First-principles data

hexagonal ordered Ga0.25Al0.75N (space group P63mc, hexagonal) by HSE06 => calculated least direct gap 4.95 eV, calculated band gap with spin-orbit coupling 4.95 eV, density 4.04 g/cm³, energy above competing phases 3 meV/atom; vs lab value: Ga0.25Al0.75N (alloy, wurtzite, P63mc): band gap 5.25 eV (film, 300 K, deep-UV photoluminescence); Ga0.25Al0.75N (alloy, P63mc): band gap 5.2 eV (film, doped, 295 K, photoluminescence)